## CuCrS2 (copper chromium disulfide) (R3m, No. 160), (11-20) surface plane, 5.2 Å film
WC results
calculated E_gap: 0.00 eV
measured: CuCrS2 (R3m): band gap 0.83 eV (nanostructure, UV-vis-NIR absorption)

## MnCo7 (Fm-3m), +1% biaxial strain in the (110) plane
MEAM (force field) results
volume per atom: 11.2 A^3/atom

## spinel tin nitride (Fd-3m, No. 227), P at the N position (PN)
r2SCAN with HSE06 band edges results
remark: further charges may be stable
charge-state transition level (+4/0) referenced to the VBM: 1.02 eV
charge-state transition level (+4/0) under the CBM: 0.62 eV

## In3Ga3Sb5P (Cm, No. 8)
r2SCAN+SOC results
remark: doubtful: it includes the strain energy of another functional's geometry
E_form: -0.21 eV per atom